Simulation summary

Within DFT-HSE06, Hg₂ZnSSe₂ (space group P3m1) (at p = 6 GPa) is found to have a calculated energy gap of 0.00 eV.

Rh₃Th₇ (space group P6₃mc) was studied in SCAN, where its formation energy per atom equals -0.64 eV/atom. In experiments on it, the formation enthalpy is -757.3 kJ/mol (hexagonal, 298 K).

Within DFT-HSE06, CuPt₂SrSi₂(101̄0) (space group P3̄m1) (10.8 Å slab) is found to have a work function of 4.49 eV.

Zn₂Cu₅Ni₅ (space group C2/m) was studied in DFT-r2SCAN, where its average QTAIM atomic volume of Ni equals 11.4 Å³, its average QTAIM atomic volume of Cu equals 11.1 Å³ and its average QTAIM atomic volume of Zn equals 11.1 Å³.

Within DFT-PBEsol, Pb₂In₄RhLa₂ (space group I4/mmm) is found to have a volume per atom of 26.2 A^3/atom.

Within r²SCAN+rVV10, SnI₂ (space group C2/m) is found to have a shear modulus of elasticity of 8.4 GPa, a Young's modulus of elasticity of 21.8 GPa, a Poisson's ratio of 0.30, a ρ_calc of 5.37 g/cc, a bulk modulus of 18.4 GPa and a universal elastic anisotropy (AU) of 0.99. When it is measured, the density is 5.285 g/cm³.

MgLiSbO₄ (space group I4̄) was studied in DFT-r2SCAN, where its formation energy per atom equals -2.17 eV/atom.

Holes in the valence band of ZnBaGe (space group P6₃/mmc) was studied in HSE06+SOC, where its peak thermoelectric power factor per relaxation time at 300 K equals 0.91 ×10¹⁰ W/(m K² s), its peak thermoelectric power factor per relaxation time at 600 K equals 4.4 ×10¹⁰ W/(m K² s) and its peak thermoelectric power factor per relaxation time at 900 K equals 10 ×10¹⁰ W/(m K² s).

IrMg (space group Cmmm) was studied in DFT-r2SCAN, where its iridium 5d occupation number per atom equals 8.4 and its occupied Ir 5d band center relative to the Fermi level equals -2.68 eV.

Within r²SCAN+U, orthoferrite FeTbO₃ is found to have an electron band mass of 3.70 m₀.

Within r²SCAN+rVV10, the SrMg₂As₂(0001)/Ba₃V₂O₈(0001) interface is found to have an ideal work of separation (W_sep) of 0.55 J m⁻², a smallest cross-interface atomic separation of 2.11 angstrom and an interface dipole barrier of 2.53 eV.

Within DFT-r2SCAN, Al₄RhSr(010) (space group Cmcm) is found to have a surface energy per unit area of 0.94 J m⁻².

Mn₂Sr₂O₅ (space group Cmmm) was studied in r²SCAN+U, where its largest magnetic moment from the spin density integrated over an atomic sphere equals 3.13 Bohr magnetons. As measured, Mn2Sr2O5 (Pbam) has an ordered moment of 3.44 μB (for Mn, 20 K, neutron powder diffraction).

Within BEEF-vdW, NbLaCa₂O₆ (space group I4/m) is found to have a formation energy per atom of -3.02 eV/atom.

CrLaSbO₆ (space group Cc) was studied in r²SCAN+U, where its largest magnetic moment from the spin density integrated over an atomic sphere equals 1.69 Bohr magnetons and its energy of the lowest competing magnetic order relative to the lowest altermagnetic order equals -2.2 meV per magnetic atom.

HfO₂/Si₃Ge was studied in r²SCAN with hybrid band edges (remark: a learned potential made the glass; this method failed its lab check), where its conduction band offset (HfO₂ minus Si₃Ge) equals 1.704 eV and its valence band offset (barrier for holes from Si₃Ge into HfO₂) equals 3.613 eV.

Within r²SCAN+rVV10, In₂SbAs(110) (space group I4̄2d) is found to have a surface energy per unit area of 0.61 J m⁻².

Within DFT (LDA), C2CuN2Se2 (space group C2/m) (at 2 GPa) (remark: doubtful) is found to have a density of electronic states g(E) within roughly 0.2 eV on either side of the Fermi level of 0.306 states/eV per atom and a largest single-site spin moment (m_max) of 0.000 Bohr magnetons.

Within DFT-r2SCAN, AlPd₅Ti₆ (space group Immm) is found to have an Al-site Vzz of -1.53 ×10²¹ V/m², an asymmetry parameter of the electric field gradient at Al of 0.05, an Al quadrupolar coupling magnitude of 5.43 MHz and a highest nuclear quadrupole resonance frequency of aluminum of 1.63 MHz.

Within r²SCAN+rVV10, La₂Li₃As₃(112̄1) (space group P6₃/mcm) is found to have a surface energy per unit area of 0.69 J m⁻².

CrScBr₆ (space group P3̄1c) was studied in r²SCAN+U+rVV10 shifted to the HSE06 gap, where its absorption threshold for vertical transitions at α = 1 μm⁻¹ equals 3.30 eV, its calculated energy difference ΔE (absorption onset minus band gap) equals 0.09 eV, its absorption threshold for vertical transitions at α = 10 μm⁻¹ equals 3.33 eV, its linear absorption coefficient (direct transitions, 589 nm) equals 0.00 per μm and its theoretical maximum power conversion efficiency of a 0.5 μm thick solar cell from direct absorption equals 2.2 %.

SnHgBaTe₄ (space group Fdd2) was studied in r²SCAN+rVV10, where its ρ_calc equals 6.04 g/cc, its decomposition energy (negative if stable) equals 13 meV atom⁻¹ and its energy of cohesion equals 3.07 eV/atom.

Within DFT-r2SCAN, RuMg₅ (space group C2/m) is found to have an intraband plasma frequency of 4.46 eV, an RMS Fermi velocity of 5.97 ×10⁵ m/s, a product of electrical resistivity ρ and carrier mean free path λ of 15.3 ×10⁻¹⁶ Ω m², a lowest Drude plasma frequency of 3.89 eV, a maximum plasma frequency of 5.02 eV and a ρ × λ (best axis) of 12.3 ×10⁻¹⁶ Ω m².

MnAgIn2Te4 (space group I-42m) (+3% biaxial strain in the (001) plane, other dimensions held) was studied in DFT-PBEsol, where its mean nearest-neighbour (NN) spacing equals 2.763 angstrom, its shortest center-to-vertex distance in the In coordination polyhedron equals 2.924 angstrom and its maximum first-shell bond length around indium equals 2.924 angstrom.

CuBaP₂ (space group P2/m) was studied in DFT-r2SCAN, where its C_abs/V of a small sphere in water (400–700 nm) equals 16 μm²/μm³ and its C_abs/V of a small sphere in water (700–1350 nm) equals 7.4 μm²/μm³.

Within DFT-r2SCAN, CdPt₄Ba (space group F4̄3m) (lattice parameters set to BaPt₄In values) is found to have a lowest zone-center optical phonon frequency (negative if imaginary) of 57.66 cm-1.

Within r²SCAN+rVV10, C₂H₇N₃O₃ (space group Pna2₁) is found to have a mh* along b of 2.5 m₀ and a hole effective mass along the c axis of 38 m₀.

Within r²SCAN+rVV10, Cu₂TlRb₂Cl₆ (space group P1̄) is found to have a formation energy per atom of -1.37 eV/atom.

MoTa₆ (space group I4/mmm) was studied in DFT-r2SCAN, where its maximum ρλ over the transport axes equals 8.76 ×10⁻¹⁶ Ω m².

Within PET-MAD-S 1.6+D3(BJ) (machine-learned potential), ZnRbAs (space group P6₃/mmc) is found to have a bulk modulus of 36 GPa.

Within DFT-r2SCAN, GaAlInP₃ (space group Cc) is found to have an average nearest-neighbor distance around Al (CN = 4) of 2.373 angstrom and an average nearest-neighbor distance around Ga (CN = 4) of 2.377 angstrom.

Within PET-OMat-S (machine-learned potential), Zn₄CdS₃Se₂(100) (space group I4̄m2) (3.9 Å slab) is found to have a surface energy per unit area of 0.26 J m⁻².